Simulation summary

AcNiSn2 (space group No. 63) was studied in r2SCAN meta-GGA, where its cell volume per atom equals 24.9 Å^3/atom.
AgZnP (space group No. 216) was studied in HSE06 hybrid DFT, where its calculated VBM–CBM gap equals 0.00 eV.
NaCdIn2 (space group R-3m) was studied in r²SCAN+rVV10, from the optical spectrum, where its conduction-electron plasma energy equals 6.66 eV.
Within r²SCAN+rVV10, ScInTe2 (space group No. 166) is found to have a density of 5.72 g/cm^3, a decomposition energy (negative if stable) of 21 meV atom⁻¹, a cohesive energy of 3.96 eV/atom and an electronic DOS g(E_F) of 0.13 per eV per atom.
Within r2SCAN meta-GGA, YMgTl (space group No. 189) is found to have a density of 6.94 g/cm^3, a cohesive energy of 3.09 eV/atom and an electronic DOS g(E_F) of 0.10 per eV per atom.
NaCaAs (space group No. 62) was studied in DD-r²SCANH with spin-orbit coupling, where its calculated VBM–CBM gap equals 2.35 eV.
rock-salt HfN (space group Fm-3m) was studied in DFT-LDA, where its cell volume per atom equals 11.1 Å^3/atom. In experiments on HfN (Fm-3m), the volume is 11.53 Å³/atom (diffraction).
EuPt3Cu2 (space group P6/mmm) was studied in r2SCAN meta-GGA, where its density equals 13.95 g/cm^3, its decomposition energy (negative if stable) equals -7 meV atom⁻¹, its cohesive energy equals 5.13 eV/atom and its electronic DOS g(E_F) equals 0.78 per eV per atom.
Within r²SCAN, at 300 K with vibrations, Mn2O2(SeO4) (space group No. 5) is found to have a r2SCAN volume at 300 K including vibrational effects of 11.65 Å^3/atom.
WFeP2 (space group No. 194) was studied in r2SCAN meta-GGA, where its magnetic moment equals 0.00 μ_B/atom.
Within r²SCAN+U, KCuCoF7 (space group Imma) is found to have a density of 3.53 g/cm^3 and a decomposition energy (negative if stable) of 12 meV atom⁻¹.
Within GW (G0W0 from PBE), Zn3SSe2 (space group No. 156) (+0.5% uniaxial strain parallel to [1-100]) is found to have a calculated VBM–CBM gap of 2.37 eV.
half-Heusler MnNiAs was studied in r2SCAN meta-GGA, where its heat of formation equals -0.41 eV/atom.
Within r2SCAN meta-GGA, Li2CaTa2O7 (space group I4/mmm) is found to have a bulk modulus B of 122 GPa.
Within DFT (PBE), CuBe2Cr3O12 (space group No. 5) is found to have a density of 2.67 g/cm^3, a decomposition energy (negative if stable) of 19 meV atom⁻¹, a cohesive energy of 5.18 eV/atom and an electronic DOS g(E_F) of 0.12 per eV per atom.
VSi5C6 (space group No. 115) was studied in GFN1-xTB (tight binding), where its calculated VBM–CBM gap equals 0.00 eV.